Calculated properties

Calculations on ordered BaZnGe$_{0.5}$Si$_{0.5}$ [P4mm] with hybrid DFT (HSE06) yield a calculated energy band gap of 0.00 eV. With r2SCAN+rVV10, we obtain for NaPu2Br6 [R3] an electron density-of-states effective mass of 7.2 mₑ, an effective conduction band density of states (300 K) of 4.9e+20 cm⁻³, a splitting between the lowest CB and the next like-spin CB of 0.16 eV, a ΔE from CBM to opposite-spin CBM of 1.77 eV, a hole DOS effective mass of 11 mₑ and an effective valence band density of states (300 K) of 8.8e+20 cm⁻³. Calculations on Pd$_{2}$PtAl$_{2}$ [C2] with PET-OMat-S (machine-learned potential) yield a volume of 15.6 Å³/atom. With DFT (r2SCAN), we obtain for PrCr$_{2}$Si$_{2}$C [P4/mmm] an rms displacement of C along c at 298 K of 0.075 angstrom and an rms vibrational amplitude of carbon in a direction perpendicular to c at 298 K of 0.063 angstrom. Measurements on Ba2IrO4 (I4/mmm) find a = 4.03, c = 13.333 Å (K2NiF4-type layered perovskite, tetragonal). Calculations on Ba2IrO4 [I4/mmm] with DFT (r2SCAN) yield a calculated density of 8.207 g cm⁻³, an average distance from each atom to its closest neighbor of 2.214 angstrom, an a-axis lattice constant of 4.011 angstrom, a unit-cell edge length c of 13.36 angstrom and an average Ba-site bond length (9 nearest neighbors) of 2.799 angstrom. Calculations on RbAuBr$_{2}$Cl [I4/mmm] with r2SCAN+rVV10 shifted to the HSE06 gap yield an energy at which direct absorption first reaches 10 per micrometre of 0.71 eV and a theoretical maximum power conversion efficiency of a 0.5 μm thick solar cell from direct absorption of 18.2 %. With r2SCAN+rVV10, we obtain for the (10-11) surface plane of AlBPN [R3m] (remark: may be polar) a surface energy per unit area of 2.10 J m⁻². Calculations on PdPtCu [I4mm] with DFT (r2SCAN) yield a N(E$_{F}$) including spin-orbit coupling of 0.95 per eV per atom. With DFT (r2SCAN), we obtain for MgCoP [Pnma] a Co 3d projected DOS at the Fermi level (states/eV per Co atom) of 0.78 and a P 3p projected DOS at the Fermi level (states/eV per P atom) of 0.31. With DFT (r2SCAN), we obtain for Cu$_{3}$Ga$_{2}$ [C2/m] a principal EFG component V$_{zz}$ at the Ga site of 2.38 ×10²¹ V/m², an EFG asymmetry parameter η at the Ga site of 0.82, a magnitude of C$_{Q}$(Ga) of 9.84 MHz and a frequency of the uppermost Ga NQR line of 5.44 MHz. With DFT (r2SCAN), we obtain for Zr$_{4}$TaC$_{4}$ [I4/m] an energy of cohesion of 7.66 eV per atom, a calculated density of 7.81 g cm⁻³, a formation enthalpy with spin-orbit coupling of -0.864 eV per atom and a cohesive energy including spin-orbit coupling of 7.57 eV per atom. With r2SCAN+U, we obtain for Ba2Fe2AlF11 [P32] an elastic shear modulus of 20.2 GPa, an elastic modulus of 54.2 GPa, a Poisson's coefficient ν of 0.34, a calculated density of 4.67 g cm⁻³, a bulk modulus (K) of 54.6 GPa and a universal elastic anisotropy index of 0.88. Calculations on Al4Ni15Co25SrLiB12 [R3m, #160] with DFT (r2SCAN) yield a K$_{0}$ of 212 GPa. With r2SCAN+rVV10, we obtain for the (100) surface plane of Ag$_{2}$ZrTe$_{3}$ [C2/m] (top layer Ag, then Te) an outward relaxation of surface Ag atoms relative to the slab center of -0.30 angstrom. Calculations on Lu$_{4}$Hf$_{3}$O$_{12}$ [P-1] with DFT (r2SCAN) yield a Lu 5d electron count per atom (filled states) of 1.2, a VBM-referenced center of mass of the occupied Lu 5d partial DOS of -2.70 eV, a Lu 4f electron count per atom (filled states) of 14, a VBM-referenced center of mass of the occupied Lu 4f partial DOS of -1.46 eV, a Hf 5d electron count per atom (filled states) of 1.7 and a VBM-referenced center of mass of the occupied Hf 5d partial DOS of -3.11 eV. With r2SCAN+rVV10, we obtain for BaF$_{2}$(111) (Fm-3m) covered by Ga(001) (Cmce) (remark: this method failed a lab check: work of separation) a W$_{sep}$ of 0.59 J m⁻². Calculations on a neutral As vacancy (next to 2 B and 2 Ga) in Ga$_{3}$B$_{2}$As$_{5}$ [Imm2] (50-atom cell) with DFT (r2SCAN) yield a cell spin magnetic moment of 1 Bohr magnetons and a maximum local spin moment of 0.258 Bohr magnetons. With DFT (r2SCAN), we obtain for Y$_{3}$Ga$_{11}$ [Immm] an Y 4d projected DOS at the Fermi level (states/eV per Y atom) of 0.32, a Ga 4s projected DOS at the Fermi level (states/eV per Ga atom) of 0.062 and a Ga 4p projected DOS at the Fermi level (states/eV per Ga atom) of 0.15. Calculations on ZnCrTiS4 [Imma] with DFT (r2SCAN) yield a Zn 3d electron count per atom (filled states) of 10, a VBM-referenced center of mass of the occupied Zn 3d partial DOS of -7.68 eV, a Cr 3d electron count per atom (filled states) of 4.7, a VBM-referenced center of mass of the occupied Cr 3d partial DOS of -3.18 eV, a Ti 3d electron count per atom (filled states) of 2.6 and a VBM-referenced center of mass of the occupied Ti 3d partial DOS of -2.87 eV. Calculations on a complex of an O vacancy and a Mg dopant on an Al site in sapphire (aluminum oxide) with hybrid DFT (HSE06) (remark: shallow levels aren't counted) yield a highest thermodynamically stable charge state of 1 e and a minimum stable charge of -1 e. Calculations on BeSe (beryllium selenide) [P4$_{2}$/mnm] with PET-MAD-S 1.6 (machine-learned potential) yield a volume of 18.0 Å³/atom. With DFT (r2SCAN), we obtain for Ta$_{4}$Mo [R-3m] a density of states within about 0.2 eV of the Fermi energy of 1.020 states/eV per atom. With r2SCAN+rVV10, we obtain for the (100) surface plane of Ca$_{7}$Pm$_{5}$Tl$_{2}$Sn$_{2}$N$_{4}$ [P2/m] a surface energy per unit area of 1.16 J m⁻². Calculations on the (010) surface plane of InAuZrTe$_{3}$ [Cmcm] (22.4 Å film) with DFT (r2SCAN) yield a surface energy per unit area of 0.10 J m⁻². With DFT (r2SCAN), we obtain for TiVCAs [P-3m1] a magnitude of C$_{Q}$(V) of 0.318 MHz, a frequency of the uppermost V NQR line of 0.068 MHz, a principal EFG component V$_{zz}$ at the As site of -9.98 ×10²¹ V/m², an EFG asymmetry parameter η at the As site of 0.00, a magnitude of C$_{Q}$(As) of 75.0 MHz and a frequency of the uppermost As NQR line of 37.5 MHz. Calculations on ZnGeAsP [I212121] with DFT (r2SCAN) yield a mean Zn on-site force constant of 113 N/m, a mean Ge on-site force constant of 201 N/m, a mean As on-site force constant of 183 N/m and a mean P on-site force constant of 183 N/m. Calculations on the 121Sb Mössbauer parameters of Sc$_{4}$SnSbN [Cmcm] with DFT (r2SCAN) yield an isomer shift at Sb nuclei (InSb standard) of 1.78 mm/s, a Sb quadrupole coupling constant of 1.51 mm/s, a principal EFG component V$_{zz}$ at the Sb site of -3.43 ×10²¹ V/m² and an EFG asymmetry parameter η at the Sb site of 0.06. With DFT (r2SCAN), we obtain for CsNbO(SO$_{4}$)$_{2}$ [Pnma] a linear pressure coefficient of E$_{g}$ of -2.5 meV/GPa, a calculated band gap volume deformation potential of 0.04 eV, a calculated hydrostatic deformation potential of the lowest direct gap (dE/d ln V) of 0.05 eV and a bulk modulus (K) of 17.4 GPa. With DFT (r2SCAN), we obtain for the (011) surface plane of Ba$_{5}$Bi$_{3}$O [Fmmm] a surface ionization potential of 2.58 eV. With DFT (r2SCAN), we obtain for HfPd$_{6}$Ga [P4/mmm] a small-sphere absorption in water over the 400–700 nm range of 9.9 μm²/μm³ and a small-sphere absorption in water over the 700–1350 nm range of 3.3 μm²/μm³. With hybrid DFT (HSE06), we obtain for KLiCeBr$_{6}$ [P-31c] a calculated direct gap E$_{g}$^dir of 2.67 eV, a calculated band gap with SOC of 2.43 eV and a calculated minimum direct band gap with spin-orbit coupling of 2.43 eV. Calculations on amorphous Sn-Ga-O (cation ratio Sn:Ga = 74:26) with r2SCAN with HSE06's shift (remark: a learned potential made the glass) yield an index of refraction at 633 nm of 2.046.